Computed values

compound & symmetry & system & theory & remark & result & observed \\
\hline
LiTlMnCl$_{6}$ & P312, trigonal & - & r²SCAN+U+rVV10 & - & per-atom electron population of the occupied Tl(6s) states 1.0; occupied Tl 6s band center relative to the valence band maximum -6.40 eV; per-atom electron population of the occupied Tl(6p) states 1.3; per-atom electron population of the occupied Mn(3d) states 5.2; occupied Mn 3d band center relative to the valence band maximum -2.67 eV; per-atom electron population of the occupied Cl(3p) states 5.5 & - \\
K$_{3}$PaF$_{8}$ & I4/mmm, tetragonal & - & r²SCAN & - & shear modulus of elasticity 19.0 GPa; E-modulus 48.8 GPa; Poisson's ratio ν 0.28; D$_{calc}$ 4.03 g/cm^3; bulk modulus 37.0 GPa; universal anisotropy factor A$_{U}$ 0.07 & - \\
Sc$_{2}$SnS$_{4}$ & Pnma, orthorhombic & (101) surface & r²SCAN & - & γ$_{surf}$ 0.63 J m⁻² & - \\
Ca$_{2}$PdCu$_{3}$Ge$_{4}$ & P$\bar{4}$m2, tetragonal & - & r²SCAN & - & calcium 3d density of states at the Fermi energy per eV per calcium atom 0.34; palladium 4d density of states at the Fermi energy per eV per palladium atom 0.35; copper 3d density of states at the Fermi energy per eV per copper atom 0.14; germanium 4s density of states at the Fermi energy per eV per germanium atom 0.067; germanium 4p density of states at the Fermi energy per eV per germanium atom 0.49 & - \\
Sr$_{2}$CaOsO$_{6}$ & P2$_{1}$/c, monoclinic & - & r²SCAN & - & m*$_{h}$,b 2.6 m0; hole mass 4° off [10$\bar{1}$] 13 m0; effective hole mass along a direction tilted 23° from the normal to the b–c plane 23 m0 & - \\
InGa3Sb4 & Amm2 & - & PBEsol & - & lowest q = 0 optical phonon frequency ν$_{opt}$ (minus sign if imaginary) 31.33 cm-1; isotropic average of the lattice thermal conductivity tensor at room temperature 12.56 W/mK; isotropic average of the lattice thermal conductivity tensor at room temperature in the absence of isotopic disorder 12.70 W/mK & - \\
crystalline MoOs on amorphous ZrO2 with 2 O/nm² between them & - & - & r²SCAN with HSE06 band edges & a learned potential made the glass; doubtful & hole injection barrier 3.547 eV & - \\
NbTi3Si2Ge2 & Pmmm & - & HSE06 & - & near-Fermi-level density of states (DOS, window half-width ≈ 0.2 eV) 0.430 states/eV per atom & - \\
CaCu$_{4}$P$_{2}$ & R$\bar{3}$m, rhombohedral & - & HSE06 & - & calculated band gap E$_{g}$ 0.00 eV & - \\
ScInNb$_{2}$O$_{8}$ & P2, monoclinic & - & r²SCAN & - & formation energy -2.98 eV/atom & - \\
Y6Mg23Ge & Fm-3m & - & r²SCAN & - & shear modulus of elasticity 24.3 GPa; E-modulus 61.6 GPa; Poisson's ratio ν 0.27; D$_{calc}$ 2.64 g/cm^3; bulk modulus 44.3 GPa; universal anisotropy factor A$_{U}$ 1.6 & - \\
Y$_{2}$Pd$_{5}$Ga & I4mm, tetragonal & - & r²SCAN & - & d$_{NN}$(Pd–Ga) 2.52 Å; closest Pd–Pd contact distance 2.80 Å; d$_{NN}$(Y–Pd) 2.90 Å & - \\
Hf$_{6}$IrSn$_{2}$ & P$\bar{6}$2m, hexagonal & - & r²SCAN & - & mean imaginary part of the interband dielectric function from 800 to 2500 nm 26 & - \\
Pu$_{3}$SeBr$_{7}$ & P3m1, trigonal & - & r²SCAN+rVV10 & - & electron DOS effective mass 12 m0; 300 K effective density of conduction-band states N$_{C}$ 1.1e+21 per cm³; energy difference from the first conduction band to the next with the same spin 0.00 eV; separation between the spin-up and spin-down conduction band minima 1.67 eV; hole density-of-states effective mass 21 m0; N$_{v}$ at room temperature 2.4e+21 per cm³ & - \\
YRh$_{4}$Sn$_{6}$ & I$\bar{4}$2m, tetragonal & - & r²SCAN & - & avg. Bader vol. (Y) 16.7 Å³; avg. Bader vol. (Rh) 20.3 Å³; avg. Bader vol. (Sn) 22.4 Å³ & - \\
ZnCrF$_{5}$ & P2$_{1}$/c, monoclinic & - & HSE06 & - & calculated band gap E$_{g}$ 4.92 eV & - \\
KCoAu$_{3}$(CN)$_{6}$ & P312, trigonal & - & r²SCAN & - & per-atom electron population of the occupied K(3p) states 6.0; occupied K 3p band center relative to the valence band maximum -12.76 eV; per-atom electron population of the occupied Co(3d) states 7.2; occupied Co 3d band center relative to the valence band maximum -2.02 eV; per-atom electron population of the occupied Au(5d) states 9.5; occupied Au 5d band center relative to the valence band maximum -2.97 eV & - \\
ErMg(110) [Pm$\bar{3}$m]/ZrCoBi(110) [F$\bar{4}$3m] interface & - & - & r²SCAN+rVV10 & - & shortest distance across the interface 2.61 Å; interfacial dipole energy 0.0717 eV & - \\
Au$_{2}$Sn & I4/mmm, tetragonal & - & vdW-DF3-opt2 & - & near-Fermi-level density of states (DOS, window half-width ≈ 0.2 eV) 0.278 states/eV per atom & - \\
CrFeB$_{8}$ & P2$_{1}$/c, monoclinic & - & r²SCAN & - & D$_{calc}$ 4.42 g/cm^3; decomposition energy (negative if stable) 17 meV/atom; cohesive energy E$_{c}$ 5.94 eV/atom; D(E$_{F}$) 0.11 per eV per atom & - \\
beta-lead dioxide & - & biaxially strained by +1.2% in the (100) plane & HSE12s & - & mean atomic volume 13.6 Å^3/atom & unstrained PbO2 (P42/mnm): volume 13.88 Å³/atom (diffraction) \\
chlorargyrite (silver chloride) & - & +1.6% [111] uniaxial strain, lateral dimensions fixed & r²SCAN & - & lowest q = 0 optical phonon frequency ν$_{opt}$ (minus sign if imaginary) 107.1 cm-1; mean electronic dielectric constant ε$_{∞}$ 4.477; long-wavelength refractive index n$_{∞}$ averaged over polarisation directions 2.116; signed birefringence (n$_{ε}$ − n$_{ω}$) 0.010 & unstrained AgCl (Fm-3m): refractive index 2; unstrained AgCl (NaCl type, Fm-3m): electronic permittivity 4.01 \\
Ag$_{2}$AuSbSe$_{4}$ & I$\bar{4}$, tetragonal & - & r²SCAN+rVV10 & - & per-atom electron population of the occupied Ag(4d) states 9.8; mean energy of the filled silver 4d states measured from the Fermi level -3.79 eV; per-atom electron population of the occupied Au(5d) states 9.7; mean energy of the filled gold 5d states measured from the Fermi level -3.59 eV; per-atom electron population of the occupied Sb(5s) states 1.6; mean energy of the filled antimony 5s states measured from the Fermi level -10.80 eV & - \\
low-temperature Ru$_{2}$Ge$_{3}$ & - & - & r²SCAN & - & electron DOS effective mass 3.0 m0; 300 K effective density of conduction-band states N$_{C}$ 1.3e+20 per cm³; energy separation between the two lowest conduction bands 0.00 eV; effective mass (holes) 0.26 m0; hole density-of-states effective mass 0.29 m0; N$_{v}$ at room temperature 3.9e+18 per cm³ & - \\